Laboratory data

Task: give the experimental result for NdAlGe (LaPtSi-type tetragonal, I41md, 12 atoms per cell, 300 K, powder XRD).
Answer: conventional cell volume 262.9 Å³

Task: give the experimental result for Na2WO2F4 (Pbcn, 36 atoms per cell, diffraction).
Answer: conventional cell volume 503.6 Å³

Q: What conventional cell volume has been measured for TiCuNi2 (Pmmn, 8 atoms per cell)?
A: 96.02 Å³.

Q: What conventional cell volume has been measured for NaH5C2S2O3 (Pbca, Z = 8, 173 K, diffraction)?
A: 1236 Å³.

Task: give the experimental result for KClO4 (cubic, F-43m, 24 atoms per cell, 613 K, X-ray powder diffraction).
Answer: conventional cell volume 422.7 Å³

Q: What conventional cell volume has been measured for HgH12C2Br4N2O (P21/m, 44 atoms per cell, 100 K, diffraction)?
A: 578.5 Å³.

Q: What conventional cell volume has been measured for MgSn4Ru (I4/mcm, 24 atoms per cell, diffraction)?
A: 509 Å³.

Task: give the experimental result for CsPbCO3F (P-6m2, Z = 1, 293 K, diffraction).
Answer: conventional cell volume 128.4 Å³

Q: What conventional cell volume has been measured for Au (fcc, Fm-3m, 4 atoms per cell, X-ray diffraction)?
A: 66.92 Å³.

Task: give the experimental result for Dy3GaO6 (Cmc21, 40 atoms per cell, diffraction).
Answer: conventional cell volume 537.3 Å³

Task: give the experimental result for Cu3PSe4 (Pmn21, Z = 2, diffraction).
Answer: conventional cell volume 326.2 Å³

Q: What conventional cell volume has been measured for MoPt (Pmma, Z = 2)?
A: 60.01 Å³.